* CaPdAs [P-6m2]: AM05 formation energy from the elements -0.95 eV atom⁻¹
* YPdSb2 [P4/nmm]: r2SCAN formation energy from the elements -0.87 eV atom⁻¹
* Bi2InS4 [Pbam]: r2SCAN+rVV10 formation energy from the elements -0.44 eV atom⁻¹
* MgSbS2I [C2/m]: PET-OMat-S (machine-learned potential) formation energy from the elements -0.77 eV atom⁻¹
* zirconium monosilicide [Fm-3m]: r2SCAN formation energy from the elements -0.75 eV atom⁻¹ [experiment: ZrSi (orthorhombic): formation enthalpy = -35.4 kcal/mol]
* LaBiMg4O8 [P2221], NM calculation: r2SCAN formation energy from the elements -2.48 eV atom⁻¹
* ZnWO4 [P2/c]: BLYP formation energy from the elements -2.05 eV atom⁻¹ [experiment: formation enthalpy = -1231 kJ/mol (298 K, Kubaschewski's thermochemical tables)]
* IrCu3 [P63/mmc]: HSE06 formation energy from the elements 0.19 eV atom⁻¹
* Ba4TeI4 [C2/m]: r2SCAN formation energy from the elements -1.96 eV atom⁻¹
* Zr4BN3 [P63/mmc]: r2SCAN formation energy from the elements -1.48 eV atom⁻¹
* Cu6InGa [Pmm2]: r2SCAN formation energy from the elements -0.04 eV atom⁻¹
* KSn2N2 [R-3m]: r2SCAN+rVV10 formation energy from the elements -0.08 eV atom⁻¹
* Ag2ZnSiSe2S2 [Pc]: rev-vdW-DF2 (remark: doubtful: it includes the strain energy of another functional's geometry) formation energy from the elements -0.44 eV atom⁻¹
* UP2O6F2 [P-3m1]: r2SCAN+rVV10 formation energy from the elements -2.92 eV atom⁻¹
* IrAuCd2In2 [P4/mmm]: LDA (remark: doubtful: it includes the strain energy of another functional's geometry) formation energy from the elements 0.01 eV atom⁻¹
* GdAl0.375Ga0.625O3 [Pnma], random substitutional alloy: r2SCAN formation energy from the elements -3.17 eV atom⁻¹
* NiPd3Se8 [C2/m]: r2SCAN+rVV10 formation energy from the elements -0.32 eV atom⁻¹
* Mn2SiO4 [Pnma]: r2SCAN+U formation energy from the elements -2.53 eV atom⁻¹ [experiment: formation enthalpy = -413.5 kcal/mol (tephroite, 298 K)]
* Pd4Zn2As [P4/mmm]: r2SCAN formation energy from the elements -0.45 eV atom⁻¹
* Na2Mg2NiH6 [Pnma]: r2SCAN formation energy from the elements -0.30 eV atom⁻¹
* NiPt5Co2 [I4/mmm]: OFR2 (remark: doubtful: it includes the strain energy of another functional's geometry) formation energy from the elements -0.07 eV atom⁻¹
* Ca3Bi2 [R-3c]: r2SCAN+rVV10 formation energy from the elements -0.95 eV atom⁻¹ [experiment: Ca3Bi2 (phase not stated): formation enthalpy = -126 kcal/mol (298 K)]
* Sr3Bi2O8 [R-3m]: r2SCAN formation energy from the elements -1.92 eV atom⁻¹
* ScSbS3 [P21/m]: r2SCAN formation energy from the elements -1.21 eV atom⁻¹